orthorhombic Sb2Se3 (space group Pnma) by PBE0@PBE → calculated Eg^dir 1.877 eV; vs experiment: smallest direct gap 1.17 eV (orthorhombic, 298 K)
cubic SrTe (space group Fm-3m), using the BaTe cell parameters by PBEsol0 → calculated Eg^dir 3.618 eV; vs experiment: unstrained SrTe (Fm-3m): smallest direct gap 3.6 eV (optical spectroscopy)